* 18R-ZnS: r²SCAN atomic volume 19.6 Å3/atom; vs observed: ZnS (P63mc): volume 19.81 Å³/atom (diffraction)
* hexagonal AlGa2Zn3 [P63/mmc, #194]: r²SCAN Zn 3d contribution to N(EF) in states per eV per Zn atom 0.013, Ga 4s contribution to N(EF) in states per eV per Ga atom 0.10, Ga 4p contribution to N(EF) in states per eV per Ga atom 0.31, Al 3p contribution to N(EF) in states per eV per Al atom 0.26